HfO2 (space group P42/nmc, No. 137) was studied in DFT-r2SCAN, where its calculated energy gap equals 5.27 eV. In experiments on HfO2 (amorphous), the band gap is 5.7 eV (electron energy loss spectroscopy). Within DD-r2SCANH with spin-orbit coupling, NaGeBr3 (space group R3c, No. 161) is found to have a calculated energy gap of 4.05 eV. CsLuZn3Se5 (space group R3m) was studied in GW (G0W0@r2SCAN), where its calculated energy gap equals 3.03 eV. BiTaNF5 (space group P21/m, No. 11) was studied in DFT-r2SCAN, where its calculated energy gap equals 3.21 eV. Within DFT-HSE06, SrHg2F4 (space group R-3m, No. 166) is found to have a calculated energy gap of 2.34 eV. Within DFT-PBE, K2HgO2 (space group I4/mmm, No. 139) is found to have a calculated energy gap of 2.21 eV. Hg3SO4 (space group C2, No. 5) (start: r²SCAN) was studied in GW (G0W0@r2SCAN), where its calculated energy gap equals 2.89 eV. Si2N2O (space group Cmc21) (+2% biaxial strain in the (100) plane) was studied in HSE06@PBE, where its calculated energy gap equals 6.29 eV. Within r2SCAN+rVV10, LiSrBi2Br (space group Cmcm, No. 63) is found to have a calculated energy gap of 0.00 eV. Within G0W0 with spin-orbit coupling, Tl2PbI4 (space group Cmmm, No. 65) is found to have a calculated energy gap of 2.60 eV. HfPtSi (space group Pnma, No. 62) was studied in DFT-PBEsol, where its calculated energy gap equals 0.00 eV. CaZn2N2 (space group P-3m1, No. 164) was studied in DFT-HSE06, where its calculated energy gap equals 1.89 eV. As measured, it has a band gap of 1.9 eV (crystalline CaZn2N2, powder, 300 K, optical absorption). PbB2O3F2 (space group P31m) was studied in DFT-HSE06, where its calculated energy gap equals 6.81 eV. Within GW (G0W0@PBE), CaBe2As2 (space group P-3m1, No. 164) is found to have a calculated energy gap of 1.40 eV. Within DFT-HSE06, scheelite-type BaMoO4 (space group I41/a, No. 88) is found to have a calculated energy gap of 5.59 eV. Experiment gives BaMoO4 (I41/a) an optical gap of 4.47 eV (scheelite, powder, ball-milled 30 min at 850 rpm, crystallite size 27 nm, UV-Vis absorption). Within GW (G0W0@PBE), ScInAl2N4 (space group P4mm, No. 99) is found to have a calculated energy gap of 1.87 eV.